Q: What does HSE give for Au2CuSn (space group Pm) (remark: doubtful: it includes the strain energy of another functional's geometry)?
A: The ΔH<sub>f</sub> is 0.02 eV/atom.

Task: estimate the r²SCAN with HSE06 band edges result for Zn on In's site in CuMg2InS4 (space group I-42m) (in the growth that favours it most) (remark: further charges may be stable).
Answer: formation energy at the VBM for charge state 0 1.00 eV and formation energy at the VBM for charge state -1 1.66 eV

When TlAlO2 (R-3m) is measured, the volume is 14.90 Å³/atom (diffraction).
Q: What does r²SCAN give for rhombohedral TlAlO<sub>2</sub> (space group R32)?
A: The V/N is 14.9 Å3/atom.

Task: estimate the r²SCAN result for tetragonal TiCu<sub>4</sub>ZnAl<sub>2</sub> (space group P4/mmm).
Answer: magnitude of the Cu quadrupole coupling constant 6.59 MHz, highest Cu NQR frequency 3.29 MHz, V<sub>zz</sub>(Zn) 2.61 ×10²¹ V/m², asymmetry parameter of the electric field gradient at Zn 0.00, magnitude of the Zn quadrupole coupling constant 7.70 MHz and highest Zn NQR frequency 2.31 MHz

Task: estimate the HSE06 + SOC result for holes in Li(NH3)I (space group Cmc21).
Answer: thermoelectric power (TEP) at 300 K with doping of 1e+18 per cubic centimetre 600 μV K⁻¹, thermoelectric power (TEP) at 300 K with doping of 1e+19 per cubic centimetre 403 μV K⁻¹, thermoelectric power (TEP) at 300 K with doping of 1e+20 per cubic centimetre 216 μV K⁻¹ and thermoelectric power (TEP) at 300 K with doping of 1e+21 per cubic centimetre 79 μV K⁻¹

Q: What does HSE give for CdSc2O4 (space group Fd-3m)?
A: The computed E<sub>g</sub> is 4.49 eV.

Q: What does r²SCAN + SOC give for electrons in Sr2Ta2O7 (space group Cmc21)?
A: The thermoelectric power (TEP) at 300 K with doping of 1e+18 per cubic centimetre is -504 μV K⁻¹, the thermoelectric power (TEP) at 300 K with doping of 1e+19 per cubic centimetre is -308 μV K⁻¹, the thermoelectric power (TEP) at 300 K with doping of 1e+20 per cubic centimetre is -130 μV K⁻¹ and the thermoelectric power (TEP) at 300 K with doping of 1e+21 per cubic centimetre is -37 μV K⁻¹.

Task: estimate the r²SCAN result for a pair made of a S dopant on an As site and a Si dopant on an In site (SAs–SiIn) in CuAu-I ordered InGaAs<sub>2</sub> (space group P-4m2) (an ordered alloy).
Answer: binding energy E<sub>b</sub> (isolated defects minus complex) for S<sub>As</sub><sup>1+</sup> + Si<sub>In</sub><sup>1+</sup> → (S<sub>As</sub>–Si<sub>In</sub>)<sup>2+</sup> -0.64 eV

Task: estimate the GGA-PBEsol result for neutral interstitial Cu (Cu<sub>i</sub>) in wurtzite CdTe (space group P6<sub>3</sub>mc) (36-atom cell, Te-rich) (remark: doubtful).
Answer: energy of formation 1.71 eV

Q: What does r²SCAN give for BaMgPd (space group Pnma)?
A: The 400–700 nm absorption cross section per volume of a sphere in water in the small-particle limit is 27 μm²/μm³ and the 700–1350 nm absorption cross section per volume of a sphere in water in the small-particle limit is 6.7 μm²/μm³.

Task: estimate the r²SCAN+U result for BaCoO2 (space group P3121) (at 300 K).
Answer: single-grain lattice thermal conductivity κ<sub>l</sub> (a axis, 100 nm grain) 1.7 W/m-K, lattice contribution to the thermal conductivity along b within one grain of size 100 nm 1.7 W/m-K and grain-interior phonon thermal conductivity parallel to c at 100 nm grain size 2.1 W/m-K

Q: What does HSE give for rhombohedral Ba<sub>2</sub>Pt (space group R-3m) (remark: doubtful: it includes the strain energy of another functional's geometry)?
A: The ΔH<sub>f</sub> is -0.71 eV/atom.

Q: What does r²SCAN give for tetragonal LaMgSi<sub>2</sub> (space group I4<sub>1</sub>/amd) (remark: metallic, and in good metals electrons carry most of the heat)?
A: The electronic thermal conductivity from the Wiedemann–Franz law at 300 K is 26 W/m-K, the bulk-to-shear modulus ratio is 1.29, the longitudinal elastic wave velocity (v<sub>l</sub>) is 6.00 km/s, the sound velocity v<sub>T</sub> (shear mode) is 3.71 km/s, the average acoustic velocity is 4.09 km/s, the Debye temperature T<sub>D</sub> is 437 K and the κ<sub>L</sub>,min is 0.96 W/m-K.

Q: What does r²SCAN give for tetragonal SiGe<sub>7</sub> (space group P-4m2)?
A: The ρ<sub>calc</sub> is 4.965 g/cm³, the nearest-neighbor distance averaged over all atoms is 2.437 Å, the cell length a is 3.989 Å, the lattice parameter c is 11.28 Å and the mean bond length between the Si site and its 4 nearest neighbours is 2.416 Å.

Task: estimate the vdW-DF result for rhombohedral Ta<sub>2</sub>ZnC (space group R-3m) (remark: doubtful: it includes the strain energy of another functional's geometry).
Answer: ΔH<sub>f</sub> -0.39 eV/atom

Task: estimate the r²SCAN + SOC result for orthorhombic CuScHfSe<sub>4</sub> (space group Imma) (remark: The undoped crystal's own electrons and holes change the coefficient by 10 μV/K or more up to 10¹⁹ per cm³ at 300 K, up to 10²⁰ at 600 K and up to 10²⁰ at 900 K, and the second set's often at heavier doping and lower temperature too. Those values, of which some even have their sign reversed, hang on the gap, and on giving electrons and holes the same relaxation time. r2SCAN usually makes a gap too narrow. HSE06 gives these bands a gap of 0.47 eV).
Answer: intrinsic carrier concentration at 300 K 4.9e+18 cm⁻³, intrinsic carrier concentration at 600 K 1.7e+19 cm⁻³ and intrinsic carrier concentration at 900 K 3.9e+19 cm⁻³

Task: estimate the r²SCAN result for a neutral native N interstitial (N<sub>i</sub>) in triclinic ScHf<sub>5</sub>N<sub>5</sub> (space group P-1) (33-atom cell).
Answer: displacement d<sub>max</sub> of the most displaced host atom 0.035 Å

Q: What does GGA-PBEsol give for TiRh4Cd2Al (space group P4/mmm)?
A: The D(E) averaged from about 0.4 eV below to about 0.4 eV above E<sub>F</sub> is 0.295 states/eV per atom.

Task: estimate the r²SCAN+U result for Rb2LiPuBr5 (space group Cmc21).
Answer: first-neighbor distance r(Li–Br) 2.44 Å, first-neighbor distance r(Pu–Br) 2.97 Å and first-neighbor distance r(Rb–Br) 3.37 Å

Q: What does HSE give for Lu2CS (space group R-3m) (on the lattice of Y2CS)?
A: The computed E<sub>g</sub>^dir is 1.163 eV.

Task: estimate the HSE06 + SOC result for n-type carriers in orthorhombic MoP<sub>2</sub> (space group Cmc2<sub>1</sub>).
Answer: thermoelectric power (TEP) at 900 K with doping of 1e+18 per cubic centimetre -2 μV K⁻¹, thermoelectric power (TEP) at 900 K with doping of 1e+19 per cubic centimetre -2 μV K⁻¹, thermoelectric power (TEP) at 900 K with doping of 1e+20 per cubic centimetre -4 μV K⁻¹ and thermoelectric power (TEP) at 900 K with doping of 1e+21 per cubic centimetre -24 μV K⁻¹

Task: estimate the r²SCAN result for MnCuGa (space group P63/mmc).
Answer: ρ<sub>calc</sub> 7.57 g/cm³, decomposition energy (negative if stable) -2 meV/atom, cohesive energy per atom 3.51 eV/atom and total density of states (TDOS) at E<sub>F</sub> 0.28 per eV per atom

Task: estimate the r²SCAN+rVV10 result for a monoclinic Sn<sub>2</sub>SiS<sub>4</sub>(10-1) slab (space group P2<sub>1</sub>).
Answer: VBM depth below vacuum 5.40 eV

Q: What does r²SCAN+U+rVV10 give for C4H6FeO6 (space group P212121)?
A: The average spin moment m<sub>s</sub> per Fe site including the moments it induces is 4 Bohr magnetons.